Measured properties

KCl (NaCl type, Fm-3m, Z = 4, 298 K) was studied experimentally, and its unit cell volume equals 249.3 Å³.

PrSi2Au2 (I4/mmm, 10 atoms per cell, diffraction) was studied experimentally, and its unit cell volume equals 188.7 Å³.